BaGe2Mn2 (space group I4/mmm), magnetic moments reversed on every other (100) plane by PBEsol -> density of states within about 0.4 eV of the Fermi level 0.666 states/eV per atom, largest spin moment on one atom 2.819 μB, energy relative to the ferromagnetic start 23.80 meV per Mn atom [measured: BaGe2Mn2 (I4/mmm): ordered moment = 3.6 μB (for Mn, 2 K, neutron diffraction)]
AuCu4Tb (space group F-43m) by r2SCAN -> elastic constant (C11) 197 GPa, elastic constant (C12) 101 GPa, elastic constant (C44) 41.0 GPa
CuPd6Sb2 (space group P-62m) by LDA (remark: doubtful) -> density of states within about 0.2 eV of the Fermi level 0.530 states/eV per atom
ClF2GeRb (space group P21/m), substitutional tellurium on the chlorine site, sublattice concentration 1/6 by PBEsol -> substitution energy 2.7 eV
ScZrMoO6 (space group P42nm), at 600 K by r2SCAN+U -> lattice thermal conductivity (a) 3.2 W/(m K), lattice thermal conductivity (b) 3.2 W/(m K), lattice thermal conductivity (c) 3.2 W/(m K)
CuGaMg2S4 (space group I-42m), (1 1 0) facet, terminated by CuGaS2 over Mg2S2, from the bulk band edges by HSE06 -> surface electron affinity 3.6 eV
L1₂-ordered AgPt3, uniaxial strain ε = -0.8% along [001] by r2SCAN (remark: doubtful) -> density of states within about 0.2 eV of the Fermi level 0.881 states/eV per atom
CuF6Tc (space group R-3), +0.75% (0001) biaxial strain by r2SCAN -> strain normal to the (0001) plane -0.584 %
orthorhombic lead monoxide, CB electrons by r2SCAN + spin-orbit coupling -> Seebeck coefficient at 600 K (doping 1e+18 per cm³) -582 μV/K, Seebeck coefficient at 600 K (doping 1e+19 per cm³) -385 μV/K, Seebeck coefficient at 600 K (doping 1e+20 per cm³) -196 μV/K, Seebeck coefficient at 600 K (doping 1e+21 per cm³) -55 μV/K
LaO12Y7 (space group C2/c), substitutional zirconium on the yttrium site, 4b site (0, 0.5, 0) by DD-RSH-CAM (remark: further charges may be stable) -> transition level above valence band (+1/0) 5.92 eV, transition level below conduction band (+1/0) 1.01 eV, transition level above valence band (0/-1) 6.55 eV, transition level below conduction band (0/-1) 0.38 eV
AlCuRuZn (space group Pmmm) by r2SCAN -> mean Bader charge (Ru) -1.60 e, mean Bader charge (Cu) -0.46 e, mean Bader charge (Zn) 0.22 e, mean Bader charge (Al) 1.84 e
3R-indium monoselenide, uniaxial [1-100] strain of -3%, laterally clamped by LDA -> calculated smallest direct gap 0.467 eV [measured: unstrained InSe (rhombohedral, R3m): smallest direct gap = 1.35 eV]